Computed values

formula & space group & case & lab value & method & remark & result \\
\hline
Sr₂(Cl₂)(SeO₄)₂ & C2/m, monoclinic & - & - & DFT-r2SCAN & - & mean atomic volume 19.5 A^3/atom \\
RbCuO₂ & Cmcm, orthorhombic & - & - & DFT-r2SCAN & - & magnetic moment per atom 0.00 μB/atom \\
Sc₃TiSn₂N₂ & P3m1, trigonal & - & - & vdW-DF-cx & - & DOS within ~0.2 eV of EF 0.405 states/eV per atom \\
CaSnF₄ & P4/mmm, tetragonal & - & - & DFT-r2SCAN & - & electric field gradient Vzz at F -0.67 ×10²¹ V/m²; F-site field-gradient asymmetry parameter 0.25 \\
BaMg₂S₃ & Immm, orthorhombic & (010) surface plane & - & DFT-r2SCAN & - & surface energy 0.48 J/m^2 \\
Hf2ZrSe2Te4 & P3m1 & +0.8% uniaxial strain along [11-20] & - & r2SCAN+D3(BJ) & - & lowest zone-center optical phonon frequency (negative if imaginary) 16.77 1/cm \\
YNi₄Sb₂ & P4₂/mnm, tetragonal & (100) surface plane, t_film = 11.1 Å & - & r2SCAN+rVV10 & doubtful: the cells may differ in a second way, such as a distortion that only some of them made, so their differences needn't come from the stated change & E_vac − EF 4.13 eV \\
BiMg₂FeO₆ & R3, rhombohedral & - & - & r2SCAN+U & - & 298 K rms displacement ⟨u_c²⟩^(1/2) of bismuth atoms 0.057 Å; u_rms,⊥c(Bi, 298 K) 0.055 Å; 298 K rms displacement ⟨u_c²⟩^(1/2) of magnesium atoms 0.075 Å; u_rms,⊥c(Mg, 298 K) 0.070 Å; 298 K rms displacement ⟨u_c²⟩^(1/2) of iron atoms 0.066 Å; u_rms,⊥c(Fe, 298 K) 0.063 Å \\
SrRh₂ & P6₃/mmc, hexagonal & (101̄0) surface plane, t_film = 14.0 Å & - & DFT-r2SCAN & - & surface energy 1.15 J/m^2 \\
SrCa₂O₃ & P3̄m1, trigonal & Sr self-interstitial & - & DFT-HSE06 & - & E(+/2+) - E_VBM 4.87 eV; E_CBM - E(+/2+) 0.13 eV; E(0/+) - E_VBM 4.97 eV; E_CBM - E(0/+) 0.03 eV \\
Ca₄Ag₃In & R3̄m, rhombohedral & - & - & DFT-r2SCAN & - & hyperbolic bandwidth 0.00 eV; mean imaginary part of the interband dielectric function from 800 to 2500 nm 48 \\
HfNF & P2₁/c, monoclinic & - & - & GW (G0W0@r2SCAN) & - & theoretical band gap 4.02 eV \\
La₄Mg₃Sn & R3̄m, rhombohedral & - & - & DFT-r2SCAN & - & N(EF) with SOC 1.02 per eV per atom \\
Nb₄AuSnC₂ & P6̄m2, hexagonal & - & - & DFT-r2SCAN & - & 4d-projected electron count per Nb site in the occupied bands 4.1; occupied Nb 4d band center relative to the Fermi level -3.20 eV; 5d-projected electron count per Au site in the occupied bands 9.5; occupied Au 5d band center relative to the Fermi level -4.69 eV; 5s-projected electron count per Sn site in the occupied bands 1.4; occupied Sn 5s band center relative to the Fermi level -8.07 eV \\
zircon-type holmium orthovanadate & - & - & a = 7.123, c = 6.289 Å (zircon, powder XRD) & r2SCAN+D4 & - & cell length a 7.072 Å; unit-cell parameter c 6.241 Å \\
La₄GeAs₂ & I4̄2d, tetragonal & - & - & r2SCAN+rVV10 & - & average La Bader charge 1.35 e; average Ge Bader charge -1.87 e; average As Bader charge -1.77 e \\
CaAg₂(CO₃)₂ & R3̄, rhombohedral & - & - & DFT-r2SCAN & elastically unstable & theoretical density 4.54 g/cm3 \\
Sr2IrNbO6 & C2/m & - & - & DFT-r2SCAN & - & magnetic moment per atom 0.00 μB/atom \\
ErAcNpO₆ & P3̄1c, trigonal & - & - & DFT-r2SCAN & 4f levels left out & convex hull distance ΔE_hull 0.0 meV/atom; theoretical density 8.16 g/cm3; total moment (4f moments not included) 1 μB per formula unit \\
HfSi₅C₆ & R3, rhombohedral & under biaxial strain of -1.5% in the (0001) plane & - & DFT-PBEsol & - & lowest zone-center optical phonon frequency (negative if imaginary) 125.5 1/cm; average high-frequency dielectric constant 8.747; direction-averaged n(0) 2.958; optical anisotropy Δn (ne − no) 0.091 \\
Ca2BiBr & R-3m & - & - & DFT-PBEsol & - & lowest zone-center optical phonon frequency (negative if imaginary) 45.24 1/cm \\
Ag₂CuAl₃ & Pm, monoclinic & - & - & DFT-r2SCAN & - & mean atomic volume 15.5 A^3/atom \\
gallium monoxide & Immm, orthorhombic & - & - & DFT-r2SCAN & - & one-dimensional rms displacement of Ga atoms at 0 K 0.039 Å; one-dimensional rms displacement of O atoms at 0 K 0.054 Å \\
PtGeO₄ & C2/m, monoclinic & - & - & r2SCAN+rVV10 & - & average Pt Bader charge 1.62 e; average Ge Bader charge 2.43 e; average O Bader charge -1.01 e \\
indium gallium zinc oxide & R3m, rhombohedral & - & - & DFT-r2SCAN & - & cv at 298 K 0.432 kJ/(kg K) \\
AuCuF₆ & R3̄, rhombohedral & - & - & DFT-HSE06 & doubtful & theoretical band gap 0.58 eV \\
GaNb₃O₉ & Pmc2₁, orthorhombic & hole-type charge carriers & - & r2SCAN+SOC & - & Seebeck coefficient (1e+18 cm⁻³ doping, 300 K) 691 uV/K; Seebeck coefficient (1e+19 cm⁻³ doping, 300 K) 493 uV/K; Seebeck coefficient (1e+20 cm⁻³ doping, 300 K) 297 uV/K; Seebeck coefficient (1e+21 cm⁻³ doping, 300 K) 112 uV/K \\
monoclinic sodium cobalt silicate & - & - & Na2CoSiO4 (phase not stated): ordered moment 2.7 μB (for Co, 1.2 K) & r2SCAN+U & - & highest magnetic moment on any atom 2.50 μB; μ0M 0.00 T; magnetic energy difference ΔE = E_other − EFM (lowest-energy other order) -1 meV per magnetic atom \\
tetragonal scheelite bismuth vanadate & - & Cl-for-O substitution, growth conditions most conducive to defect formation & - & r2SCAN with HSE06 band edges & further charges may be stable & E_form at the VBM (q = +1) -0.56 eV; E_form at the VBM (q = 0) 1.67 eV \\
La₂PdCuSi₄ & Amm2, orthorhombic & - & - & DFT-HSE06 & - & DOS within ~0.2 eV of EF 0.212 states/eV per atom \\
K₂LiUTe₄ & P2/m, monoclinic & - & - & r2SCAN+rVV10 & - & convex hull distance ΔE_hull 75 meV/atom; cohesion energy 3.51 eV per atom; theoretical density 5.07 g/cm3; formation enthalpy with spin-orbit coupling -1.089 eV per atom \\
RbEuPO₄ & Pnma, orthorhombic & - & - & DFT-r2SCAN & - & 3p-projected electron count per P site in the occupied bands 1.0; centroid of the occupied P 3p PDOS (E_VBM = 0) -8.84 eV; 2p-projected electron count per O site in the occupied bands 4.9; centroid of the occupied O 2p PDOS (E_VBM = 0) -6.50 eV \\